DFT results

Compound, Space group, Case, lab value, Functional, V/N [Å³ per atom]
Mg5SiP2, Cc, -, -, r2SCAN+rVV10, 21.6
Mg3HgTe4, P-43m, -, -, PET-OMat-S (machine-learned potential), 35.1
K2Hf2O5, Pnna, -, -, r2SCAN meta-GGA, 15.0
chalcopyrite AgGaS2, I-42d, -, volume 21.30 Å³/atom (diffraction), HSE06+D3, 20.9
BeHg3TeS3, Amm2, -, -, PET-OMAD-S+D3(BJ) (machine-learned potential), 23.4
Cu2MnIn, Fm-3m, -, volume 14.80 Å³/atom (diffraction), r2SCAN meta-GGA, 14.7
KPu4Cl12, Im-3, -, -, r2SCAN+rVV10, 32.3
KNaGeO3, Pna21, -, -, r2SCAN meta-GGA, 14.6
Ga4Al3P4As3, Imm2, -, -, DFT-LDA, 20.9
Bi2GeSe5, P21/m, -, -, r2SCAN+rVV10, 28.0
Mg2SeTe, I-42d, biaxially strained by -2.4% in the (001) plane, -, MACE-MPA-0 (machine-learned potential), 29.8
Na6TlBr8, Fm-3m, -, -, r2SCAN+rVV10, 27.4